Computed values

orthorhombic CaLaSi2 in Cmcm
functional: r²SCAN
shear modulus μ: 41.6 GPa
modulus of elasticity: 101 GPa
Poisson's ratio: 0.21
volumetric mass density: 3.93 g/cm³
B: 53.6 GPa
universal elastic anisotropy index: 0.87

IrAgB in Fdd2
functional: r²SCAN
mean Bader basin volume V_Bader of Ir: 17.0 Å³
mean Bader basin volume V_Bader of Ag: 15.6 Å³
mean Bader basin volume V_Bader of B: 6.9 Å³

TaSb2(001) on top of NiGe(001), coincidence cell 2
functional: r²SCAN+rVV10
W_sep: 2.63 J m-2
shortest film–substrate distance: 2.50 Å
interfacial contact potential: -0.866 eV

tetragonal Ag5Al4 in I4/mmm, neutral C interstitial defect (C_i), 27-atom simulation cell, Al-rich chemical potentials
functional: HSE06
remark: doubtful: it includes the strain energy of another functional's geometry
energy of formation: 2.09 eV

tetragonal Ba3MgO9PbU in P4/nmm
functional: HSE06
computed energy gap: 2.07 eV

Ag2HfIrO5 in C2/m
functional: r²SCAN
ΔHf: -1.44 eV/atom

triclinic CuGa2SSe3 in P1
functional: r²SCAN
principal EFG component Vzz at the Cu site: -2.18 ×10²¹ V/m²
EFG asymmetry (Cu): 0.77
Cu quadrupolar coupling constant CQ (absolute value): 11.6 MHz
highest-frequency Cu NQR line: 6.34 MHz
principal EFG component Vzz at the S site: -9.49 ×10²¹ V/m²
EFG asymmetry (S): 0.62

monoclinic K3NaTe6Zr2 in C2/m
functional: HSE06
computed energy gap: 1.50 eV

orthorhombic BaHgS2 in Pmc2_1, conduction electrons
functional: HSE06 with spin–orbit coupling
thermopower at room temperature for a doping level of 1e+18 cm⁻³: -372 uV/K
thermopower at room temperature for a doping level of 1e+19 cm⁻³: -184 uV/K
thermopower at room temperature for a doping level of 1e+20 cm⁻³: -55 uV/K

rock-salt ZnO in Fm-3m, -1% uniaxial strain along [001]
functional: LDA
remark: without LO-TO splitting
maximum zone-center phonon frequency (no LO-TO splitting): 281 cm-1
measured: unstrained ZnO (P63mc): highest zone-centre phonon = 551.7 cm⁻¹ (single crystal, 10 K, inelastic neutron scattering)

triclinic C9H9N3O5 in P-1
functional: r²SCAN+rVV10
⟨q_Bader⟩(C): 0.28 e
⟨q_Bader⟩(H): 0.13 e
⟨q_Bader⟩(O): -0.63 e
⟨q_Bader⟩(N): -0.18 e

tetragonal Cl5Cs2FIr(100) slab in I4mm, 3.6 Å thick film
functional: r²SCAN+D3(BJ)
surface EA: 5.50 eV

Y4Au9Al13 in P-6m2
functional: r²SCAN
computed E_gap with SO coupling: 0.00 eV

Ba2Au2AsP in P-6m2
functional: r²SCAN+rVV10
bulk modulus B: 64 GPa

orthorhombic CaMgO2 in Pmmn
functional: r²SCAN
energy separation between the two highest valence bands: 0.00 eV

La2Rh3Cu7 in P2/m
functional: r²SCAN
plasma frequency: 3.45 eV
root-mean-square Fermi velocity: 4.41 ×10⁵ m/s
ρλ: 19.8 ×10⁻¹⁶ Ω m²
min. plasma freq.: 2.53 eV
plasma frequency along the direction where it is highest: 4.47 eV
ρλ product along the best axis: 12.6 ×10⁻¹⁶ Ω m²

orthorhombic AuKS5 in Ibam, self-trapped electron polaron
functional: r²SCAN
self-trapping energy: 0.25 eV
level position below the CBM: 1.19 eV
distortion energy E_dist: 0.94 eV
activation energy for hopping: 0.25 eV

rhombohedral Ba2Cu2IrO6 in R-3m
functional: r²SCAN
ΔHf: -1.60 eV/atom

CaMn2Si4O12 in P1
functional: r²SCAN+U
elastic modulus c44: 66.6 GPa
elastic modulus c55: 44.5 GPa
elastic modulus c66: 57.7 GPa
elastic modulus c14: -21.2 GPa
elastic modulus c15: 0.0 GPa
elastic modulus c16: 10.5 GPa

monoclinic F2Ga in C2/c
functional: r²SCAN
static dielectric constant: 23.7

cubic Ru3Ti in Pm-3m
functional: PBEsol
volume: 13.8 Å³ per atom

TaTe4(110) on top of Ta3B2(100)
functional: r²SCAN+rVV10
W_sep: 2.56 J m-2
shortest film–substrate distance: 2.39 Å
interfacial contact potential: 0.42 eV

Au3SnBi2 in Cmcm
functional: r²SCAN+rVV10
bulk modulus B: 91 GPa

Ag2Ta4O11 in R-3c, interstitial Ta
functional: r²SCAN with HSE06 band edges
remark: further charges may be stable
ε(1+/2+) − Ev: 3.66 eV
Ec − ε(1+/2+): 0.47 eV